Compound, Symmetry, System, Method, Remark, Result, measured
B₂Lu₃N₂, R-3m, -, DFT-r2SCAN, -, volume 12.3 Å³ per atom, -
α-elemental tantalum, -, -, DFT-r2SCAN, -, "density of states within about 0.4 eV of the Fermi level 1.234 states/eV per atom; Drude plasma energy (mean over directions) 8.859 eV; resistivity times mean free path, ρλ (mean over directions) 4.329 10⁻¹⁶ Ω m²", "plasma energy = 7.2 eV (295 K, Drude fit)"
rock-salt calcium monoselenide, Fm-3m, -, DFT-r2SCAN, -, volume 26.2 Å³ per atom, -
Cl₅ScZr₄, P-1, -, DFT-HSE06, -, calculated band gap 0.00 eV, -
FeLu₂N₃, Immm, -, DFT-r2SCAN, -, density 10.47 g/cm³; energy above competing phases 28 meV/atom; cohesive energy 6.01 eV/atom, -
Pd₃Sc, Pm-3m, with the lattice vectors of TiPd₃, DFT (LDA), without LO-TO splitting, highest zone-center phonon frequency 256 cm⁻¹, -
HfNbSi, P3m1, -, PET-MAD-S 1.6 (machine-learned potential), without LO-TO splitting, highest zone-center phonon frequency 408 cm⁻¹, -
CHfN₂Ti₂, P3m1, -, DFT-PBEsol, -, density of states within about 0.2 eV of the Fermi level 0.355 states/eV per atom; shear modulus (Hill average) 191.0 GPa; Young's modulus (Hill average) 465.5 GPa; elastic constant C11 519.1 GPa; elastic constant C12 139.6 GPa; elastic constant C13 166.4 GPa, -